Simulation summary

[DSH] cubic Rb3SbTe4 [I-43m]: calculated bandgap energy = 2.0 eV
[r²SCAN with HSE06 band edges] chalcopyrite BeSnAs2 [I-42d], substitutional Li impurity at the Be site (Li_Be), under the most favorable growth conditions for the defect: energy of formation for net charge 0 with the electron chemical potential at the VBM = 1.07 eV, energy of formation for net charge -1 with the electron chemical potential at the VBM = 1.10 eV
[HSE06+SOC] AlSb0.25As0.75–In0.0625Al0.75Ga0.1875As heterointerface, coherently strained to (001)-oriented InP: conduction band offset E_c(In0.0625Al0.75Ga0.1875As) − E_c(AlSb0.25As0.75) = 0.042 eV, valence band offset E_v(AlSb0.25As0.75) − E_v(In0.0625Al0.75Ga0.1875As) = 0.090 eV, calculated E_g(AlSb0.25As0.75) = 1.500 eV, calculated E_g(In0.0625Al0.75Ga0.1875As) = 1.632 eV
[PBEsol] hexagonal CsH [P63/mmc], (10-10) slab, film 7.4 angstroms in thickness: surface energy = 0.2 J/m2
[r²SCAN+SOC] α-LiAlH4 [P21/c], valence-band holes: Seebeck coefficient S at T = 900 K and doping concentration 1e+18 cm⁻³ = 708 μV K⁻¹, Seebeck coefficient S at T = 900 K and doping concentration 1e+19 cm⁻³ = 510 μV K⁻¹, Seebeck coefficient S at T = 900 K and doping concentration 1e+20 cm⁻³ = 313 μV K⁻¹, Seebeck coefficient S at T = 900 K and doping concentration 1e+21 cm⁻³ = 130 μV K⁻¹
[r²SCAN+rVV10] orthorhombic BaCdO2 [Pnma]: calculated bandgap energy = 1.4 eV
[r²SCAN with HSE06 band edges] paracelsian-type SrGa2Si2O8, Ga-on-Si antisite defect (Ga_Si), Wyck. 4e, frac. coords [0.06, 0.08, 0.74] (remark: further charges may be stable): zero-phonon energy for electron capture at a centre of charge 0 = 3.84 eV, Franck–Condon shift for electron capture at charge 0 = 1.35 eV, ⟨ħω⟩ (e⁻ capture, initial q = 0) = 56 meV, HR factor S, lower limit (e⁻ capture, charge state 0) = 23.9, classical ΔE_b for nonradiative electron capture at charge 0 = 1.15 eV, emission peak energy for radiative electron capture in charge state 0 = 2.49 eV
[r²SCAN] orthorhombic Ge3SiO8 [Pmmm], temperature: 300: r2SCAN BTE lattice thermal conductivity along c at room temperature = 52.54 W/(m K)
[r²SCAN and r²SCAN+rVV10] monoclinic AgC12N2H8Cl [C2]: ε_s = 4
[r²SCAN] orthorhombic Sc2RhPdGa4 [Amm2]: Ga 4s orbital occupancy per atom = 1.1, occupied Ga 4s band center relative to the Fermi level = -6.87 eV, Ga 4p orbital occupancy per atom = 2.3, occupied Ga 4p band center relative to the Fermi level = -3.14 eV
[HSE06] C8H16N2O6Zn [P21/c]: calculated minimum direct band gap = 6.06 eV, calculated band gap including spin-orbit coupling = 5.97 eV
[r²SCAN+U] rhombohedral Co2Fe3W(PO4)6 [R3]: calculated volume deformation potential of the minimum direct band gap = -2.40 eV, logarithmic volume derivative of the magnetic moment = 0.06, bulk modulus = 142 GPa
[HSE06+SOC] tetragonal LaIr4B4 [P42/n]: σ_aa/τ at zero doping and T = 300 K = 45 ×10¹⁸ per Ω m s, σ_aa/τ at zero doping and T = 600 K = 44 ×10¹⁸ per Ω m s, σ_aa/τ at zero doping and T = 900 K = 45 ×10¹⁸ per Ω m s, σ_c/τ (undoped, 300 K) = 260 ×10¹⁸ per Ω m s, σ_c/τ (undoped, 600 K) = 250 ×10¹⁸ per Ω m s, σ_c/τ (undoped, 900 K) = 240 ×10¹⁸ per Ω m s
[r²SCAN+rVV10] rhombohedral Tb7RhBr12 [R-3]: electron band mass = 3.00 m_0
[LDA] gamma-InSe [R3m], +1.2% (10-10) biaxial strain: calculated bandgap energy = 0.3 eV [experimental value: unstrained InSe (layered bulk crystal, polytype not specified, R3m): band gap = 1.35 eV (optical transmission)]
[r²SCAN+rVV10] triclinic C13H11BrN2O [P-1]: hole effective mass m_h* at 6° from [100] = 2.7 m_0, m*_h (8° off [1−11]) = 6.6 m_0, m*_h (27° off [011]) = 30 m_0
[r²SCAN] Cr3AsN [I4/mcm]: abs(C_Q) for N = 0.103 MHz, highest nuclear quadrupole resonance frequency of nitrogen = 0.078 MHz
[HSE06+SOC] monoclinic ScGa3N4 [Cm], conduction electrons: Seebeck coefficient S at room temperature and doping concentration 1e+18 cm⁻³ = -306 μV K⁻¹, Seebeck coefficient S at room temperature and doping concentration 1e+19 cm⁻³ = -130 μV K⁻¹, Seebeck coefficient S at room temperature and doping concentration 1e+20 cm⁻³ = -34 μV K⁻¹
[r²SCAN] Ru2O3F3 [R-3]: ⟨ω_ph⟩ = 345 cm^-1, Debye temperature from the mean phonon frequency = 661 K, largest phonon band gap = 163 cm^-1, phonon zero-point energy E_ZP = 64.1 meV atom⁻¹, c_V(298 K) = 0.507 J/(g K)
[r²SCAN] tetragonal ScCoNiB2 [I-4m2]: elastic stiffness C11 = 388 GPa, elastic stiffness C12 = 168 GPa, elastic stiffness C13 = 125 GPa, elastic stiffness C33 = 353 GPa, elastic stiffness C44 = 168 GPa, elastic stiffness C66 = 217 GPa
[LDA (VWN)] hexagonal Sc3Ir2Ag3 [P-62m]: mean density of states in a window of roughly ±0.2 eV centred on E_F = 0.479 states/eV per atom
[r²SCAN+SOC] triclinic HgAtF [P-1]: spin splitting of the valence band = 0.00 meV, k-linear spin-splitting coefficient of the valence band = 0.00 eV Å, magnitude of the conduction-band spin splitting = 0.00 meV, conduction-band spin-splitting coefficient α = 0.00 eV Å
[r²SCAN+SOC] monoclinic RhAsS4 [C2/m] (remark: The undoped crystal's own electrons and holes change the coefficient by 10 μV/K or more up to 10¹⁹ per cm³ at 900 K, and the second set's often at heavier doping and lower temperature too. Those values hang on the gap, and on giving electrons and holes the same relaxation time. r2SCAN usually makes a gap too narrow. HSE06 gives these bands a gap of 1.41 eV): undoped Seebeck coefficient at 600 K in the density-of-states scattering model = -733 μV K⁻¹, undoped Seebeck coefficient at 900 K in the density-of-states scattering model = -456 μV K⁻¹
[r²SCAN] monoclinic Ni4Rh3Ir2 [C2/m]: E_f = 0.0 eV atom⁻¹
[r²SCAN+SOC] tetragonal CaCo9Si4 [I4/mcm]: spin part of the magnetisation = 0.63 T
[r²SCAN shifted to the HSE06 gap] orthorhombic Sm(OH)2Cl [Pnma]: refractive index at 589 nm for light polarized along a = 1.83, refractive index for 589 nm light polarised parallel to the b-axis = 1.84, n_c(589 nm) = 1.81
[r²SCAN] Tl4TiO4 [C2/m]: E_f = -1.6 eV atom⁻¹
[r²SCAN] orthorhombic RbBa2BiO5 [Immm]: Rb 4p orbital occupancy per atom = 6.0, barycentre of the filled part of the Rb 4p band referenced to the valence band edge E_v = -9.66 eV, Ba 5p orbital occupancy per atom = 5.9, barycentre of the filled part of the Ba 5p band referenced to the valence band edge E_v = -10.56 eV, Bi 6s orbital occupancy per atom = 1.0, barycentre of the filled part of the Bi 6s band referenced to the valence band edge E_v = -8.17 eV
[r²SCAN] cubic Ta2ReMn [Fm-3m]: compression modulus = 272 GPa
[r²SCAN+U] rhombohedral Ba3CoScO6 [R-3c]: in-plane (ab) hole effective mass = 11 m_0, effective hole mass along the crystallographic c axis = 4.6 m_0
[r²SCAN] Sr2Ni2SbAsN [P1]: mean density of states in a window of roughly ±0.4 eV centred on E_F = 0.567 states/eV per atom, energy of mixing ΔE_mix (reference states: Sr2Ni2As2N and Sr2Ni2Sb2N, both in space group C2/m) = 18.15 meV atom⁻¹
[r²SCAN] tetragonal BeCu2Br4 [I-42m], (100) slab, film 14.0 angstroms in thickness: calculated bandgap energy = 2.6 eV